First-principles data

We ran r2SCAN on TiPd5 (Cmmm) and found that its worst-axis ρ_0λ is 17.2 ×10⁻¹⁶ Ω m².
When CaNi3Si2 (C2/m) is calculated with r2SCAN, the V_zz(Ca) is -1.28 ×10²¹ V/m², the Ca quadrupolar asymmetry parameter η_Q is 0.55, the Ca quadrupolar coupling constant C_Q (absolute value) is 1.26 MHz and the highest zero-field quadrupole resonance frequency of the Ca nuclei is 0.261 MHz.
When the vacancy–fluorine complex (V_Ti–F_O) in rutile titanium dioxide is calculated with HSE06 (remark: sensitive to the host's soft mode; the host may rearrange around F_O–v_Ti(+1); the host may rearrange around F_O–v_Ti(0); F_O–v_Ti can rearrange into a lower defect), the metastable (0/+) CTL above the VBM is 1.35 eV and the metastable (0/+) CTL below the CBM is 2.04 eV.
When CuZn2P2O8 (P-1) is calculated with PBEsol (remark: doubtful), the average electron effective mass is 3.62 m₀.
We ran HSE06+SOC on InSbS (C2/m) and found that its undoped electrical conductivity over relaxation time at 900 K is 0.0016 ×10¹⁸ per Ω m s.
When Pd6In2P (P-62m) is calculated with r2SCAN, the interband imaginary permittivity ε″ at 0.5 eV is 47, the interband imaginary permittivity ε″ at 0.75 eV is 30, the interband imaginary permittivity ε″ at 1 eV is 17, the interband imaginary permittivity ε″ at 1.25 eV is 15, the interband imaginary permittivity ε″ at 1.5 eV is 18 and the interband imaginary permittivity ε″ at 2 eV is 28.
We ran N12 on tetragonal SrSnO3 (I4/mcm) (-1.5% biaxial strain in the (001) plane) and found that its V/N is 12.9 Å³ per atom. Experimentally, unstrained SrSnO3 (Pnma) has a volume of 13.07 Å³/atom (diffraction).
When KLiBeS2 (I-4m2) is calculated with r2SCAN shifted to the HSE06 gap, the photon energy hν at the 1 per micron onset of direct absorption is 4.74 eV, the theoretical absorption onset energy minus bandgap is 0.54 eV, the photon energy hν at the 10 per micron onset of direct absorption is 5.39 eV, the 589 nm absorption coefficient due to k-conserving transitions is 0.00 per μm and the limiting efficiency of a 0.5-micrometre-thick solar cell based on the direct absorption spectrum is 0.0 %.
When chromium phosphide (Pnma) is calculated with r2SCAN, the bulk modulus B_0 is 87 GPa.
We ran HSE06+SOC on IrGeP (Pmn2_1) and found that its intrinsic a-axis thermopower at 300 K is 188 uV/K, its intrinsic a-axis thermopower at 600 K is 51 uV/K, its intrinsic a-axis thermopower at 900 K is 4 uV/K, its S_b (undoped, 300 K) is -174 uV/K, its S_b (undoped, 600 K) is -176 uV/K and its S_b (undoped, 900 K) is -164 uV/K.
When the (100) surface plane of MgRh3Al2 (P4/mmm) (terminated by 3 Rh over MgAl2) is calculated with r2SCAN, the E_vac − E_F is 4.07 eV.
When Ag2GeS3 (Cmc21) is calculated with r2SCAN, the Pugh's ductility index (B/G) is 3.91, the longitudinal wave velocity is 3.99 km s⁻¹, the transverse speed of sound is 1.74 km s⁻¹, the average sound velocity is 1.96 km s⁻¹, the Debye temp. is 208 K and the κ_ph,min is 0.52 W/mK.